At the r2SCAN meta-GGA level, BiAgCaS$_3$ (P2$_1$/m, no. 11) shows a convex hull distance ΔE$_{hull}$ of 97 meV/atom, a cohesive energy (E$_{coh}$) of 3.62 eV/atom, a mass density of 5.34 g/cm^3 and a DFT+SOC formation energy of -0.878 eV/atom.
At the r2SCAN meta-GGA level, InPdY (Pnma, no. 62) shows a mean atoms-in-molecules (AIM) basin volume for Y of 16.4 Å³, a mean atoms-in-molecules (AIM) basin volume for Pd of 26.0 Å³ and a mean atoms-in-molecules (AIM) basin volume for In of 23.3 Å³.
According to r2SCAN meta-GGA, AlIrLa (Pnma, no. 62) has an optical reflectivity R at 450 nm of 50 %, an optical reflectivity R at 550 nm of 50 %, an optical reflectivity R at 633 nm of 52 % and an optical reflectivity R at 650 nm of 53 %.
According to r2SCAN meta-GGA, Pt$_{14}$PdAs (Amm2, no. 38) has a formation enthalpy of 0.0 eV/atom.
According to r2SCAN with HSE06 band edges, Bi vacancy in Hf2RuPdBi2 (I-42d) has a (0/1+) charge transition level above the VBM of 0.41 eV and a (0/1+) charge transition level below the CBM of 0.15 eV.
According to DFT-LDA, the (100) surface of HfNb2Si2 (P4/mbm) (10.2 Å film) has an electronic density of states near the Fermi level (within about 0.2 eV) of 0.809 states/eV per atom.
As measured, KFeS2O8 (C2/m) has a formation enthalpy of -2042 kJ/mol (powder, 298 K, high-temperature oxide melt drop solution calorimetry). At the r2SCAN+U level, yavapaiite (KFeS$_2$O$_8$) shows a formation enthalpy of -1.8 eV/atom.
According to HSE06 hybrid DFT, RuAgRbCl$_6$ (P312, no. 149) (on the lattice of KAgRuCl6) (remark: doubtful: the run may have ended in a false, metastable or unconverged electronic or spin state) has a computed electronic band gap of 0.0 eV.
According to r2SCAN meta-GGA, Au$_2$RhY (I4/mmm, no. 139) has an orbital-resolved DOS at E$_F$ for Y 4d (eV⁻¹ per Y atom) of 0.36, an orbital-resolved DOS at E$_F$ for Rh 4d (eV⁻¹ per Rh atom) of 0.29 and an orbital-resolved DOS at E$_F$ for Au 5d (eV⁻¹ per Au atom) of 0.030.
At the r2SCAN shifted to the HSE06 gap level, Dy4Bi2S9 (Pnma) shows a long-wavelength index of refraction of 2.98, an electronic part of the relative permittivity (ε$_{el}$) of 8.88, a n at 589 nm of 3.39, a Δn (long-wavelength limit) of 0.148, a Δn at 589 nm of 0.235 and an optical absorption edge at 1 μm⁻¹ (direct transitions only) of 2.08 eV.
According to DFT (PBEsol), Bi$_2$CuRuO$_6$ (R3, no. 146) (remark: not the ground state; doubtful: the cell's symmetry or starting geometry may have kept it from a lower structure) has an a-axis lattice constant of 5.654 Å, a unit cell dimension c of 14.17 Å, a mass density of 8.615 g/cm^3, a nearest-neighbor distance averaged over all atoms of 2.013 Å, a minimum first-shell distance around Ru of 1.949 Å and a longest Ru–neighbour distance in the first coordination sphere of 1.984 Å.
At the r2SCAN meta-GGA level, Mn$_2$Ca$_2$N$_3$ (C2/m, no. 12) (remark: metallic, and in good metals electrons carry most of the heat) shows a K/G of 1.70, a longitudinal sound velocity v$_L$ of 6.84 km/s, a transverse speed of sound of 3.93 km/s, an average elastic wave velocity v$_m$ of 4.36 km/s, a Debye temperature (Θ$_D$) of 548 K and a minimum lattice thermal conductivity of 1.5 W m-1 K-1.
According to r2SCAN+rVV10, IrCs$_4$O$_4$ (I4/m, no. 87) has a m$_h$* (ab plane) of 15 m_e.
According to MACE-MPA-0 (machine-learned potential), B19 PtTi (Pmma, no. 51) (+3% uniaxial strain along [010]) has an elastic strain energy of 9.465 meV/atom and an axial stress under uniaxial loading (tensile positive) of 5.941 GPa.
According to r2SCAN+rVV10 with HSE06 band edges, substitutional bromine on the sulfur site (Br$_{S}$) in DyCsS$_4$ (P4/nbm, no. 125) (in the growth that favours it most) has an E$_f$(q = +1, E$_F$ = E$_{VBM}$) of 1.61 eV, an E$_f$(q = 0, E$_F$ = E$_{VBM}$) of 2.08 eV and an E$_f$(q = -1, E$_F$ = E$_{VBM}$) of 2.82 eV.
According to HSE06 hybrid DFT, BaInVF6 (P3m1) (spins 120° spiral) has a computed electronic band gap of 3.2 eV.